Compound; Space group; System; observed; Functional; Result
filled skutterudite CaFe4Sb12; -; -; a = 9.156 Å (powder X-ray diffraction); rVV10; unit-cell parameter a 9.304 Å
CsAlS2; C2/c; -2.25% uniaxial strain along [010]; -; DFT-HSE06; "unit-cell parameter a 7.716 Å; b 12.17 Å; c 5.798 Å; density 2.949 g cm⁻³; mean nearest-neighbour (NN) spacing 2.603 Å; minimum first-shell distance around Cs 3.655 Å"
ReWCr10; P-1, #2; biaxially strained by +2% in the (001) plane; -; DFT-r2SCAN; "unit-cell parameter a 4.881 Å; b 5.903 Å; c 6.246 Å; density 9.952 g cm⁻³; mean nearest-neighbour (NN) spacing 2.476 Å; minimum first-shell distance around Re 2.536 Å"
ε-Ti2N; P42/mnm; -; a = 4.945, c = 3.034 Å (rutile), density = 4.913 g/cm³ (X-ray density); DFT-r2SCAN; "unit-cell parameter a 4.935 Å; c 3.023 Å; density 4.950 g cm⁻³; mean nearest-neighbour (NN) spacing 2.072 Å"
potassium trihydrogen selenite (KH3Se2O6); Pbcn, #60; -; -; vdW-DF-cx; "unit-cell parameter a 16.038 Å; b 6.199 Å; c 6.326 Å"
CmPt2; Fd-3m, #227; pressurized to 12 GPa; -; DFT-PBEsol; "unit-cell parameter a 7.484 Å; density 20.19 g cm⁻³; mean nearest-neighbour (NN) spacing 2.798 Å; smallest first-neighbor distance d_min of curium 3.103 Å; maximum first-shell bond distance around curium 3.241 Å; volume strain ε_V -5.587 %"
wulfenite (PbMoO4); I41/a; -; a = 5.44, c = 12.11 Å (wulfenite); AM05; "unit-cell parameter a 5.452 Å; c 12.100 Å"
CoNiGeSi3; R3m, #160; +0.8% uniaxial strain parallel to [0001]; -; DFT-r2SCAN; "unit-cell parameter a 3.806 Å; c 18.96 Å; density 5.750 g cm⁻³; mean nearest-neighbour (NN) spacing 2.309 Å; minimum first-shell distance around Ni 2.349 Å; longest Ni bond length in the first coordination shell 2.497 Å"
TiMn2S6; P-3m1, #164; -; -; r²SCAN+rVV10; "unit-cell parameter a 3.378 Å; c 16.92 Å; density 3.476 g cm⁻³; mean nearest-neighbour (NN) spacing 2.366 Å"
Ba2LaTaO6; R-3, #148; pressurized to 6 GPa; -; DFT-r2SCAN; "unit-cell parameter a 6.086 Å; c 14.53 Å; density 7.383 g cm⁻³; mean nearest-neighbour (NN) spacing 2.159 Å; La-site bond length averaged over the 6 nearest neighbours 2.350 Å"
HfTiRuPtSb2; Cc, #9; +0.8% uniaxial strain parallel to [010]; -; DFT-r2SCAN; "unit-cell parameter a 8.805 Å; b 8.893 Å; c 7.597 Å; density 10.47 g cm⁻³; mean nearest-neighbour (NN) spacing 2.662 Å; minimum first-shell distance around Ti 2.635 Å"
InGaNAs; P3m1, #156; -; -; DFT-r2SCAN; "unit-cell parameter a 3.767 Å; c 6.181 Å; density 5.980 g cm⁻³; mean nearest-neighbour (NN) spacing 2.137 Å; mean nearest-neighbour distance of Ga 1.954 Å"
Nowotny–Juza LiCdP; -; -; a = 6.087 Å (experimental value quoted from Pearson's Handbook); rVV10; unit-cell parameter a 6.157 Å
La4Pt2Pd2As3P; C2, #5; biaxially strained by +1% in the (001) plane; -; DFT-r2SCAN; "unit-cell parameter a 8.784 Å; b 15.21 Å; c 9.174 Å; density 8.729 g cm⁻³; mean nearest-neighbour (NN) spacing 2.722 Å; minimum first-shell distance around As 2.552 Å"
Ag3Pd3InSb; Imm2, #44; biaxially strained by +2.4% in the (010) plane; -; DFT-r2SCAN; "unit-cell parameter a 4.905 Å; b 4.687 Å; c 12.53 Å; density 10.14 g cm⁻³; mean nearest-neighbour (NN) spacing 2.764 Å; minimum first-shell distance around Pd 2.714 Å"
HoPt3; Pm-3m, #221; -; a = 4.064 Å (X-ray powder diffraction); r²SCAN+D3; unit-cell parameter a 4.055 Å
Y3RhAgPdGa3; P-6, #174; -; -; DFT-r2SCAN; "unit-cell parameter a 7.353 Å; c 3.811 Å; density 7.380 g cm⁻³; mean nearest-neighbour (NN) spacing 2.762 Å; minimum first-shell distance around Pd 2.817 Å; longest Pd bond length in the first coordination shell 2.898 Å"
ZrVSb; I4/mmm, #139; -; -; DFT-r2SCAN; "unit-cell parameter a 4.027 Å; c 14.43 Å; density 7.489 g cm⁻³; mean nearest-neighbour (NN) spacing 2.800 Å"
VNi2Al3; P4/mmm, #123; -; -; DFT-r2SCAN; "unit-cell parameter a 2.781 Å; c 9.712 Å; density 5.509 g cm⁻³; mean nearest-neighbour (NN) spacing 2.507 Å"
BiGaO3; R-3, #148; -; -; r²SCAN+D3(BJ); "unit-cell parameter a 5.130 Å; c 19.23 Å; density 7.429 g cm⁻³; mean nearest-neighbour (NN) spacing 1.994 Å"
Mg2CuInS4; I-42m, #121; Cl_{S}, 1 out of 16; -; DFT-r2SCAN; "unit-cell parameter a 5.631 Å; c 11.26 Å; ⟨d_NN⟩ (dopant site, 4-fold coordination) 2.686 Å; per-atom volume change ΔV/V_0 1.684 %"
ZrTiN2; P-3m1; -; -; DFT-r2SCAN; "unit-cell parameter a 3.068 Å; c 10.63 Å"
potassium hexabromoosmate(IV) (K2OsBr6); C2/m, #12; -; -; DFT-HSE06; "unit-cell parameter a 12.60 Å; b 7.575 Å; c 7.720 Å; density 4.233 g cm⁻³; mean nearest-neighbour (NN) spacing 2.695 Å; lattice angle β of the conventional cell 127.2 °"
YPS; P4/nmm; -; -; DFT-r2SCAN; "unit-cell parameter a 3.702 Å; c 8.497 Å; density 4.333 g cm⁻³; mean nearest-neighbour (NN) spacing 2.696 Å; average nearest-neighbor distance around P (CN = 4) 2.618 Å"